First-principles data

Task: estimate the r2SCAN+D4 result for As in P-3m1.
Answer: atomic volume 25.3 Å^3/atom
In experiments on As (R-3m), the volume is 21.52 Å³/atom (299 K, diffraction).